{"compound": "Ruddlesden–Popper Ba3O7Zr2", "method": "HSE06 hybrid DFT", "calculated smallest direct band-gap energy Eg,dir [eV]": 4.85}
{"compound": "LaMoN3", "space_group": "Cmcm", "method": "HSE06 hybrid DFT", "formation energy from the elements [eV/atom]": -0.86}
{"compound": "interface between MoNi3 and 4H-SiC(000-1)", "method": "r2SCAN meta-GGA", "areal energy density of the interface [J/m2]": 1.55}
{"compound": "BaN4", "space_group": "Fmmm", "method": "r2SCAN meta-GGA", "magnetic moment [μB per atom]": 0.00}
{"compound": "AgAl", "space_group": "Pmmn, No. 59", "method": "r2SCAN meta-GGA", "hyperbolic bandwidth [eV]": 0.00, "⟨ε2^inter⟩ (800–2500 nm)": 45}
{"compound": "HoO4Ta", "space_group": "C2/c, No. 15", "system": "substitutional Mg impurity at the Ho site", "method": "DD-RSH-CAM", "remark": "4f levels left out", "trap level Et − Ev (+3/+2) [eV]": 1.20, "trap depth Ec − Et (+3/+2) [eV]": 5.77}
{"compound": "V2IrCoSi2", "space_group": "Pm", "system": "neutral V vacancy (site 4 of 8), 48-atom cell, from the pure elements", "method": "N12", "remark": "doubtful: it includes the strain energy of another functional's geometry", "ΔEf [eV]": 3.14}
{"compound": "Fe9Sn", "space_group": "P4/m, No. 83", "method": "r2SCAN meta-GGA", "magnetic moment [μB per atom]": 2.37}
{"compound": "Br2O5Sb4", "space_group": "P2_1/c, No. 14", "method": "r2SCAN+rVV10", "shortest Sb–O bond length [Å]": 1.92, "shortest Sb–Br bond length [Å]": 2.96}
{"compound": "SbScZr2", "space_group": "Cmcm, No. 63", "method": "r2SCAN meta-GGA", "electronic density of states N(EF) with SO coupling [per eV per atom]": 0.89}
{"compound": "Rh16Si7Zr6", "space_group": "Fm-3m, No. 225", "method": "r2SCAN meta-GGA", "number of electrons in occupied 4d states per Zr atom": 2.9, "band center ε_4d − EF of occupied Zr states [eV]": -2.62, "number of electrons in occupied 4d states per Rh atom": 8.3, "band center ε_4d − EF of occupied Rh states [eV]": -3.01, "number of electrons in occupied 3p states per Si atom": 2.8, "band center ε_3p − EF of occupied Si states [eV]": -4.37}
{"compound": "ordered Mo0.5W1.5Ta", "space_group": "P2/m, No. 10", "method": "EAM (force field)", "lowest optical-branch frequency at the BZ center (negative for an imaginary mode) [1/cm]": 86.10}
{"compound": "K2Np2S5", "space_group": "Cmce, No. 64", "method": "r2SCAN meta-GGA", "modulus of the Np atomic spin moment with SO coupling [Bohr magnetons]": 2.80, "spin contribution to the total magnetic moment with SOC [μB per formula unit]": 5.74}
{"compound": "HgMnTe", "space_group": "P4/nmm, No. 129", "system": "(103) slab", "method": "r2SCAN+rVV10", "remark": "perhaps lowered by a distortion", "γ_surf [J/m2]": 0.38}
{"compound": "ScKSnS4", "space_group": "Imma", "method": "AM05", "remark": "doubtful: the gap is so narrow that the bands may be inverted", "harmonic mean of the directional hole effective masses [mₑ]": 1.433}
{"compound": "C18H14O3", "space_group": "P-1, No. 2", "method": "r2SCAN+rVV10", "E_above_hull [meV/atom]": 215, "crystal binding energy relative to isolated atoms [eV/atom]": 5.28, "calculated density [g/cm^3]": 1.50}
{"compound": "YAcPuO6", "space_group": "P-31c", "method": "r2SCAN meta-GGA", "E_above_hull [meV/atom]": 79, "crystal binding energy relative to isolated atoms [eV/atom]": 6.40, "calculated density [g/cm^3]": 7.30, "formation energy per atom including spin-orbit coupling [eV/atom]": -3.345}
{"compound": "As2EuFe2", "space_group": "I4/mmm, No. 139", "experiment": "As2EuFe2 (Fmmm): saturation moment per atom = 1.4 μB (in a saturating field, along c, 2 K, SQUID magnetometry)", "method": "r2SCAN meta-GGA", "magnetic moment [μB per atom]": 0.00}
{"compound": "Br9Fr3Sn2", "space_group": "P-3m1, No. 164", "method": "r2SCAN+rVV10", "perceptual lightness L*": 38, "CIELAB a* (+ red, − green)": -9, "CIE 1976 b* coordinate": -1, "colour coordinate C* (CIELAB)": 9}
{"compound": "cubic Ge(100) with a hexagonal BeO(11-20) overlayer", "method": "r2SCAN+rVV10", "work of separation per unit area [J/m2]": 0.425, "shortest nearest-neighbor distance across the interface [Å]": 2.25, "interfacial dipole energy [eV]": -0.505}
{"compound": "BiSc", "space_group": "P6_3/mmc, No. 194", "method": "r2SCAN+rVV10", "Fermi-level density of states [per eV per atom]": 0.20}
{"compound": "Pt5Cu", "space_group": "P-62m", "system": "+3.6% shear strain between [0001] and [1-100]", "method": "MACE-MPA-0 (machine-learned potential)", "energy difference ΔE with respect to the unstrained lattice [meV/atom]": 1.741, "shear stress [GPa]": 1.003}
{"compound": "F2V", "space_group": "P4_2/mnm, No. 136", "method": "r2SCAN+U", "remark": "without LO-TO splitting", "maximum zone-center phonon frequency (no LO-TO splitting) [1/cm]": 497}
{"compound": "Pt2SrZr", "space_group": "P4/mmm, No. 123", "method": "r2SCAN meta-GGA", "Fermi-level density of states [per eV per atom]": 0.51}